Simulation summary

Calculations on Hf3Ni7 (No. 2) with r²SCAN yield a mean atomic volume of 13.3 Å^3/atom. Calculations on TiTeSe (P21/m) with r²SCAN+rVV10 yield a mean atomic volume of 25.2 Å^3/atom. With r²SCAN, we obtain for LiAuPo (No. 216) a mean atomic volume of 24.3 Å^3/atom. Calculations on CoMoO4Cl (No. 129) with r²SCAN+U+rVV10 yield a mean atomic volume of 16.5 Å^3/atom. Calculations on Zr2AgAuHg4 (No. 38) with SOGGA yield a mean atomic volume of 19.5 Å^3/atom. Calculations on Sc2CoGaC (No. 123) with r²SCAN yield a mean atomic volume of 15.2 Å^3/atom. With HSE06, we obtain for CuAg2O (No. 12) a mean atomic volume of 14.0 Å^3/atom. Calculations on Y3ZnGa2 (No. 139) with PBEsol yield a mean atomic volume of 21.8 Å^3/atom. Calculations on Nb3Co2Si (Fd-3m) with r²SCAN yield a mean atomic volume of 14.4 Å^3/atom. Calculations on Cu7Al (Fm-3m) with r²SCAN yield a mean atomic volume of 11.8 Å^3/atom. As measured, YbCoIn5 (P4/mmm) has a volume of 22.07 Å³/atom (diffraction). Calculations on YbCoIn5 (P4/mmm) with r²SCAN yield a mean atomic volume of 22.0 Å^3/atom. With r²SCAN, we obtain for AuRhSe2 (No. 166) a mean atomic volume of 22.0 Å^3/atom. With r²SCANh, we obtain for Tl2MnSnS4 (I-42m) a mean atomic volume of 25.5 Å^3/atom. With r²SCAN, we obtain for Ti3Mo4 (No. 139) ((001) plane strained biaxially by +1.6%) a mean atomic volume of 16.3 Å^3/atom. With PBEsol, we obtain for RbTiSe2 (No. 15) a mean atomic volume of 31.4 Å^3/atom. With HSE06, we obtain for zirconium(IV) selenide (No. 61) a mean atomic volume of 22.9 Å^3/atom.